Simulation summary

SbB5As4O20 (I-4) | an optimally tuned hybrid with spin-orbit coupling | theoretical band gap 7.42 eV
caustic soda (No. 44) | hybrid DFT (HSE06) | theoretical band gap 5.74 eV
TiO2 (P21/c) | hybrid DFT (HSE06) | theoretical band gap 3.92 eV [measured: TiO2 (phase not stated): band gap = 3.1 eV (approximate)]
sodium hydroselenide (No. 31) | hybrid DFT (HSE06) | theoretical band gap 3.52 eV
zinc-blende AlP (F-43m), +3% biaxial strain in the (001) plane, other dimensions held | GW (G0W0 from PBE) | theoretical band gap 2.21 eV [measured: unstrained AlP (zincblende, F-43m): band gap = 2.45 eV (298 K, indirect)]
MnZn2As2 (No. 115) | DFT (r2SCAN) | theoretical band gap 0.75 eV
Hf2Sn3O10 (No. 12) | hybrid DFT (HSE06) | theoretical band gap 4.93 eV
Cs2S2O6 (P63mc) | hybrid DFT (HSE06) | theoretical band gap 6.96 eV
Y2BiO4Cl (No. 99) | HSE06+D3 | theoretical band gap 2.98 eV
molybdic oxide-II | hybrid DFT (HSE06) | theoretical band gap 3.32 eV [measured: MoO3 (Pnma): optical gap = 3.1 eV (commercial sample, approximate, optical absorption edge)]
HgGaCl4 (No. 12) | rev-vdW-DF2 | theoretical band gap 2.57 eV
BeGeP2 (No. 122) | HSE06@PBE | theoretical band gap 1.50 eV
Cu2IO6 (P42/mnm) | r²SCAN+rVV10 | theoretical band gap 0.00 eV
Ti3MnOs3Ir (No. 166) | DFT (r2SCAN) | theoretical band gap 0.00 eV
hexagonal diamond elemental silicon, -1.5% isotropic strain within the (10-10) plane | DFT (LDA) (remark: doubtful: the gap is so narrow that the bands may be crossed or inverted) | theoretical band gap 0.05 eV [measured: unstrained Si (4-layer polytype, P63/mmc): band gap = 1.2 eV (optical transmission)]
In3GaSe4 (No. 156) | PBE+D3 | theoretical band gap 0.35 eV